DFT results

## CrCo5O12 (P-1, no. 2)
r2SCAN+U+rVV10 shifted to the HSE06 gap results
refractive index at long wavelengths: 2.75
electronic permittivity: 7.55
refractive index at 589 nm: 3.04
birefringence at long wavelengths: 0.681
birefringence at 589 nm: 0.832
onset of direct absorption at 1 per μm: 2.46 eV

## FeNi2Rh (I4/mmm)
r2SCAN meta-GGA results
mean interband ε2 from 800 to 2500 nm: 42

## RaMnCl5 (Cc)
r2SCAN+U+rVV10 results
hole mass (at 5° from [10−1]): 1.5 m_e
hole mass (at 6° from [101]): 12 m_e
hole mass (along b): 45 m_e

## In2RhRu (P4/mmm, no. 123)
r2SCAN meta-GGA results
states at the Fermi level: 0.38 per eV per atom

## CuSc3S (Cmcm, no. 63), (001) surface, half a layer of ScCu termination above Sc
r2SCAN meta-GGA results
outer atoms move out from slab middle (Sc): -0.09 Å
outer atoms move out from slab middle (Cu): -0.44 Å

## Ni7Hf4Ge6 (Im-3m, no. 229)
r2SCAN meta-GGA results
site moments (Hf): 0.09 μB

## W3Ta (Immm, no. 71)
WC results
remark: doubtful: it includes the strain energy of another functional's geometry
energy of formation: -0.09 eV per atom

## scheelite ytterbium phosphate
r2SCAN meta-GGA results
energy above hull: 66 meV/atom
cohesive energy: 5.81 eV/atom
density: 7.07 g/cm³
formation energy with spin-orbit coupling: -3.001 eV/atom
measured: YbPO4 (I41/amd): formation enthalpy -1937 kJ/mol (powder, 298 K, oxide-melt drop solution calorimetry)